Computed values

## Ru$_{3}$W (space group Pm$\bar{3}$m), (110)-oriented surface, top layer 2 Ru, then WRu
DFT-r2SCAN results
workfunction: 4.29 eV

## La7GaBi2N2 (space group I4/mmm), (101) surface, ending in Bi over La
r²SCAN+rVV10 results
workfunction: 3.14 eV

## OsMn (space group Pmma), (101)-oriented surface
DFT-r2SCAN results
workfunction: 4.22 eV

## Ta$_{4}$Ba$_{3}$O$_{12}$ (space group P4/mmm), (100)-oriented surface
DFT-r2SCAN results
workfunction: 1.89 eV

## InLaSr (space group P6$_{3}$/mmc), (11$\bar{2}$0)-oriented surface, 11.2 Å film
DFT (LDA) results
workfunction: 3.27 eV

## CoMo$_{2}$B$_{2}$ (space group Immm), (011)-oriented surface, no spin
DFT-r2SCAN results
workfunction: 4.39 eV

## CsCl-type AgLa (space group Pm$\bar{3}$m), (110)-oriented surface, top layer AgLa, then AgLa
DFT-r2SCAN results
workfunction: 2.84 eV

## Al$_{5}$Co$_{6}$Si (space group Cmmm), (021)-oriented surface, top layer Al, then Co and Al
DFT-r2SCAN results
workfunction: 4.36 eV

## CrB-type scandium monosilicide (space group Cmcm), (010)-oriented surface
DFT-r2SCAN results
workfunction: 2.58 eV

## cesium hexachlororuthenate(IV) (space group Fm$\bar{3}$m), (110)-oriented surface, 7.2 Å film
DFT-PBEsol results
workfunction: 5.61 eV

## PtY$_{2}$S (space group Cmcm), (021)-oriented surface, top layer YS, then Pt
DFT-r2SCAN results
workfunction: 3.47 eV

## Ni$_{4}$GeSi$_{3}$ (space group Pm), (100)-oriented surface, top layer a half layer of Ge, then Ni
DFT-r2SCAN results
workfunction: 4.78 eV

## NiRhP (space group P$\bar{6}$2m), (10$\bar{1}$0)-oriented surface, 5.1 Å film
DFT-r2SCAN results
workfunction: 4.90 eV

## Sb$_{17}$S$_{27}$ (space group P1), (001)-oriented surface, top layer S (out of 3 S), then Sb
r²SCAN+rVV10 results
workfunction: 4.75 eV

## La2PtCu (space group Pmc21), (100) surface, ending in LaCu over LaPt
DFT-r2SCAN results
workfunction: 2.96 eV

## Ni2VAl (space group Fm-3m), (111) surface, ending in Ni over Al
DFT-r2SCAN results
workfunction: 3.89 eV

## Mo$_{7}$Nb$_{3}$ (space group C2/m), (33$\bar{2}$)-oriented surface
r²SCAN+rVV10 results
workfunction: 4.02 eV

## Al (space group Fm-3m), (110) surface, ending in Al over Al
DFT-r2SCAN results
workfunction: 4.02 eV
measured: work function = 4.06 eV (fcc, (110) face)

## Zn$_{6}$Au$_{2}$Pd (space group C2/m), (100)-oriented surface, 8.3 Å film
mBEEF results
workfunction: 4.30 eV

## Co$_{4}$Tc$_{3}$Ge (space group I4/mmm), (114)-oriented surface
DFT-r2SCAN results
workfunction: 4.85 eV

## Ni3Te2Se4 (space group C2/m), (201) surface, ending in Se over Se
DFT-r2SCAN results
workfunction: 5.18 eV

## Ta3Si2 (space group P4/mbm), (221) surface
r²SCAN+rVV10 results
workfunction: 4.40 eV

## Ag2ZnSnTe2S2 (space group Fmm2), (001) surface, ending in 2 Ag over 2 S
r²SCAN+rVV10 results
workfunction: 4.24 eV

## Fe3Ge (space group Pm-3m), (110) surface, ending in 2 Fe over FeGe
DFT-r2SCAN results
workfunction: 4.00 eV

## MnCr$_{3}$V (space group Cmmm), (010)-oriented surface
DFT-r2SCAN results
workfunction: 4.60 eV

## PtBaGe$_{3}$ (space group I4mm), (100)-oriented surface, top layer PtBaGe3, then PtBaGe3
DFT-r2SCAN results
workfunction: 3.66 eV

## ZrHfCN (space group R3m), (10$\bar{1}$1)-oriented surface, top layer a half layer of N, then Zr
DFT-r2SCAN results
workfunction: 3.40 eV

## SnAu$_{3}$Sb$_{2}$ (space group I4/mmm), (101)-oriented surface, top layer a half layer of Sb, then Au
DFT-r2SCAN results
workfunction: 4.69 eV

## Pd$_{25}$Ge$_{9}$ (space group P$\bar{3}$), (10$\bar{1}$1)-oriented surface, top layer Pd (out of 3 Pd), then Pd
DFT-r2SCAN results
workfunction: 4.63 eV

## Mg$_{5}$P$_{3}$ (space group R$\bar{3}$m), (0001)-oriented surface
r²SCAN+rVV10 results
workfunction: 3.58 eV

## ZnIr$_{4}$Sc$_{3}$ (space group P4/mmm), (111)-oriented surface
DFT (LDA) results
workfunction: 4.40 eV

## Au$_{2}$Mn (space group I4/mmm), (101)-oriented surface, top layer Au, then Mn
DFT-r2SCAN results
workfunction: 4.66 eV